First-principles data

compound	space group	case	functional	remark	result	lab value
V2Te9	C2/c	-	r2SCAN+rVV10	may be too low, without LO-TO splitting	maximum phonon frequency 260 cm^-1	-
PdNi2Zn intermetallic	#123	-	rMS-RPBEl	-	volume 12 A^3/atom	-
KTP-type TlTiO(AsO4)	-	-	r2SCAN with the gap of HSE06, with independent particles	-	largest principal refractive index in the long-wavelength limit 2.04; single-oscillator energy E_0 7.7 eV	-
calcium copper oxide Ca2CuO3	#71	-	vdW-DF-cx	-	spin moment per Cu atom 0.21 μB	ordered moment = 0.09 μB (quasi one-dimensional corner-sharing Cu-O chain structure, single crystal, for Cu, zero-field muon spin relaxation)
yttrium silver oxide Y3AgO6	#2	-	DFT-r2SCAN	-	minimum Ag–O interatomic distance 1.99 Å; minimum Y–O interatomic distance 2.21 Å	-
yttrium silver bismuth oxide Y2AgBiO6	#146	-	DFT-r2SCAN	-	in-plane (ab) hole effective mass 5.9 m0; hole effective mass along c 17 m0	-
palladium gallium antimonide Pd8Ga2Sb	#12	-	DFT-r2SCAN	-	mean Pd Bader volume 16.3 Å3; mean Ga Bader volume 11.3 Å3; mean Sb Bader volume 17.4 Å3	-
Ti4CoBi2 intermetallic	#140	-	DFT-r2SCAN	-	electronic density of states at the Fermi level N(E_F) 0.38 per eV per atom	-
protactinium uranium plutonium arsenide PaU2PuAs4	#10	-	DFT-r2SCAN	-	volume 25 A^3/atom	-
yttrium gallium carbide Y2GaC	#166	-	PET-OMat-S (machine-learned potential)	-	shear modulus (VRH average) 40.37 GPa; Young's modulus (Voigt–Reuss–Hill average) 100.3 GPa; elastic stiffness constant C11 138.3 GPa; elastic stiffness constant C12 38.66 GPa; elastic stiffness constant C13 30.89 GPa; elastic stiffness constant C33 110.4 GPa	-
W2MoGeC4	#156	-	PET-OMat-S (machine-learned potential)	-	elastic stiffness constant C44 33.29 GPa; ν_H 0.393; longitudinal wave velocity of the polycrystalline aggregate 5.371 km/s; S-wave velocity of the polycrystalline material 2.258 km/s; Debye temperature Θ_D from the average sound velocity 325.1 K	-
Rb4Cl3F	#65	-	r2SCAN+rVV10	-	Rb 4p PDOS per atom integrated over occupied states 6.0; centroid of the occupied Rb 4p PDOS (E_VBM = 0) -8.40 eV; Cl 3p PDOS per atom integrated over occupied states 5.8; centroid of the occupied Cl 3p PDOS (E_VBM = 0) -0.60 eV; F 2p PDOS per atom integrated over occupied states 5.8; centroid of the occupied F 2p PDOS (E_VBM = 0) -0.86 eV	-
Ba8Rh3Ag	R-3m	-	r2SCAN+rVV10	-	volume 43 A^3/atom	-
C9H13N5S2	#2	-	r2SCAN+rVV10	-	m_e* 7.30 m0	-
SrAu2GeSe2S2	#5	-	r2SCAN+rVV10	-	effective mass of holes at 4° to the bc-plane normal 0.34 m0; hole mass along the b-axis 0.50 m0; valence-band hole effective mass at an angle of 4° to c 1.9 m0	-
LiPuOSe	P4/nmm	-	DFT-r2SCAN	-	site-resolved magnetic moment (Pu) 4.37 μB; site-resolved magnetic moment (O) -0.04 μB	-
MnCu4Al intermetallic	#65	-	DFT-r2SCAN	-	elastic constant C11 278 GPa; elastic constant C12 114 GPa; elastic constant C13 26.3 GPa; elastic constant C22 193 GPa; elastic constant C23 117 GPa; elastic constant C33 279 GPa	-
barium silver scandium telluride BaAgScTe3	#63	-	DFT-HSE06	-	calculated min. direct gap 1.37 eV; calculated band gap including spin-orbit coupling 0.79 eV; calculated min. direct gap (incl. SOC) 1.12 eV	-
Ag2Al2Se2TeS	P1	-	MACE-MPA-0 (machine-learned potential)	-	shear modulus (VRH average) 15.77 GPa; Young's modulus (Voigt–Reuss–Hill average) 42.27 GPa; maximum zone-centre vibrational frequency of the computational cell 372.7 cm^-1; mixing energy relative to AgAlSeTe and AgAlSeS in the Cc structure 14.93 meV/atom; ν_H 0.340; longitudinal wave velocity of the polycrystalline aggregate 3.723 km/s	-
RbBa4Sb3O	I4/mcm	at 300 K	r2SCAN+rVV10	-	phonon frequency below which 50% of the heat is carried 30 cm^-1; phonon frequency below which 90% of the heat is carried 107 cm^-1	-
hafnium tungsten vanadium carbide HfW2VC4	#123	-	DFT (LDA)	doubtful: it includes the strain energy of another functional's geometry	ΔE_f -0.3 eV per atom	-
Cr3.75W1.25Si3	#140	random substitutional alloy	DFT-r2SCAN	-	ΔH_mix 6.8 meV/atom; symmetric Margules parameter W 0.058 eV per shared site; density ρ 8.18 g/cc; excess volume over the linear Vegard interpolation between end members 1.8 %	-
Mg2Cd4S3Se3	#156	neutral Se vacancy defect (next to 3 Cd and 1 Mg), 48-atom cell, μ_i = μ_i(pure element)	DFT-HSE06	doubtful: it includes the strain energy of another functional's geometry	formation energy 3.2 eV	-
amorphous Hf1O1.22N0.52 on 4H-SiC	-	-	DFT-r2SCAN	a learned potential made the glass	dielectric film density 9.632 g/cc; optical permittivity of the dielectric 5.165	-